DFT results

sodium thiophosphate (space group I-43m, no. 217)
functional: DFT-HSE06
theoretical Eg (direct): 3.39 eV
experimental value: Na3PS4 (P-421c): band gap 4.05 eV (powder, UV-vis diffuse reflectance)

ZrGa₂ (space group Imma, no. 74)
functional: DFT-r2SCAN
ρ_calc: 7.33 g/cc
formation energy ΔEcp relative to the most competing phases: -20 meV/atom
atomization energy per atom: 4.43 eV/atom
DOS at the Fermi level: 0.15 per eV per atom

Y₂NbBe₄S (space group R3m, no. 160)
functional: DFT-r2SCAN
net magnetization: 0.00 μ_B/atom

ZrTi₂N₃ (space group Immm, no. 71), (010) surface plane, thickness t = 4.4 Å
functional: DFT-PBE
E_surf: 1.29 J/m^2

Ba₂Sn(BO₃)₂ (space group C2/m, no. 12)
functional: DFT-r2SCAN
net magnetization: 0.00 μ_B/atom

TaSTe (space group R3m, no. 160), two-dimensional crystal, 1 monolayer
functional: r2SCAN+D3(BJ)
cleaving energy: 0.46 J/m^2

LiAg₂Ge (space group Fm-3m, no. 225)
functional: PBEsol with the coupling to phonons
electronic specific heat coefficient γ: 3.29 mJ/(mol K²)

VTa₂C₃ (space group P-3m1, no. 164)
functional: LAK
formation enthalpy: -0.60 eV/atom

Ca2PH (space group Fd-3m)
functional: DFT-PBE
formation enthalpy: -0.80 eV/atom

TbMg6Ru (space group P4mm)
functional: DFT-r2SCAN
V/N: 21.7 A^3/atom

manganese(III) fluoride (space group P6/m, no. 175)
functional: DFT-HSE06
net magnetization: 1.00 μ_B/atom

CoAl3 (space group P4/mmm), +2.4% uniaxial strain along [100], other dimensions held
functional: PET-OMat-S (machine-learned potential)
total energy per atom referenced to zero strain: 5.281 meV/atom
uniaxial stress (tension positive): 4.774 GPa

Rb7Fe2F11 (space group C2/c)
functional: r2SCAN+U
max. atomic moment: 3.45 μB
μ0M: 0.00 T
FM stabilisation energy against the most favourable competing order: -58 meV per magnetic atom

ZrO2 (space group Pca21)
functional: DFT-HSE06
theoretical Eg (direct): 5.64 eV
experimental value: ZrO2 (monoclinic, P21/c): smallest direct gap 5.3 eV (electron energy loss spectroscopy)

TcAs (space group P-62c)
functional: DFT-r2SCAN
net magnetization: 0.00 μ_B/atom

Co₁₇VO₂₄ (space group P-3m1, no. 164)
functional: a learned potential, quasi-harmonic to first order, on a structure that the potential relaxed and DFT didn't
thermal expansion coefficient along the c axis at 300 K from a machine-learned potential: 3.1 ppm/°C

Zr₂SnN (space group P6₃/mmc, no. 194), wavelength: 633, thickness: 10
functional: r2SCAN+rVV10, from the optical spectrum
Drude plasma frequency: 5.42 eV

cubic boron arsenide, (001)-plane biaxial strain: +1.5%
functional: DFT-PBEsol
ρ_calc: 5.119 g/cc
mean distance to the closest neighbouring atom: 2.083 Å
shortest As nearest-neighbour distance: 2.083 Å
longest As bond length in the first coordination shell: 2.083 Å
perpendicular strain ε⊥ along the (001) normal: -0.796 %
experimental value: unstrained BAs (zincblende, F-43m): density 5.22 g/cm³ (300 K)

GaAs + 25% GaP (dopant: C at 10^19.25/cm³, growth conditions: 725 °C and anion share 0.7)
functional: VASP (PBEsol with hybrid band edges)
common logarithm of the number of holes per cubic centimeter: 17.81
acceptor binding energy: 0.0252 eV
common logarithm of the compensating charge per cubic centimetre: 18.76
supersaturation in energy terms: 1.62 eV

cubic cadmium telluride, (001)-plane biaxial strain: +3.6%
functional: GW (G0W0@PBE)
theoretical Eg: 1.16 eV
experimental value: CdTe (F-43m): band gap 1.4 eV (p-type electrode)

BaPb(CO₃)₂ (space group Pm, no. 6)
functional: r2SCAN+rVV10, under hydrostatic pressure
bulk modulus under hydrostatic pressure: 40 GPa

cubic antiperovskite lithium oxybromide
functional: DD-r2SCANH with spin-orbit coupling
theoretical Eg: 7.43 eV

w-boron nitride, under 3 GPa
functional: WC
theoretical lowest direct bandgap: 8.288 eV
experimental value: BN (hexagonal (h-BN), P63/mmc): smallest direct gap 6.4 eV (film, 300 K, photocurrent spectroscopy)

lithium manganese(III) oxide (space group I4₁/a, no. 88)
functional: DFT-r2SCAN
ρ_calc: 4.29 g/cc
atomization energy per atom: 4.79 eV/atom
experimental value: LiMnO2 (orthorhombic, Pmmn): density 4.2 g/cm³

Li₄Zn₂Si₃ (space group I-4, no. 82)
functional: DFT-r2SCAN
ρ_calc: 3.10 g/cc
atomization energy per atom: 2.82 eV/atom

ScIrH (space group Pmma, no. 51)
functional: DFT-PBEsol
electrical resistivity anisotropy ratio (max/min): 2.18
minimum eigenvalue of the electron-phonon resistivity tensor ρe-ph at 300 K: 7.78 μΩ-cm
300 K nanowire resistivity for a square cross section 8 nm on a side: 16.8 μΩ-cm

GaAl₂P₂As (space group I-4m2, no. 119)
functional: PET-OMAD-S (machine-learned potential)
GH: 40.43 GPa
polycrystalline Young's modulus (Hill): 103.0 GPa
c11: 139.6 GPa
c12: 31.41 GPa
c13: 57.78 GPa
c33: 112.2 GPa

Ti₂RuAl (space group P4/mmm, no. 123)
functional: DFT-PBEsol
orientationally averaged ρλ figure of merit: 11.11 10⁻¹⁶ Ω m²
(ρλ)_ab: 9.719 10⁻¹⁶ Ω m²
ρλ along the c-axis: 15.56 10⁻¹⁶ Ω m²
Hill-averaged Poisson ratio: 0.350
polycrystalline longitudinal sound velocity: 6.101 km/s
transverse wave speed cT in a polycrystalline solid: 2.934 km/s

Be2AlB2 (space group I4/mmm)
functional: DFT-r2SCAN
formation enthalpy: -0.01 eV/atom

Rb3KAuCl3 (space group Amm2)
functional: r2SCAN+rVV10
formation enthalpy: -1.75 eV/atom

CaInN (space group P4/nmm, no. 129)
functional: r2SCAN+rVV10
total solar absorptance of a smooth, flat surface: 47 %
Q_LSP (−ε′/ε″) at 633 nm: 0.00
R at 633 nm: 42 %

LaHgI₅ (space group Pm, no. 6)
functional: r2SCAN+rVV10
net magnetization: 0.00 μ_B/atom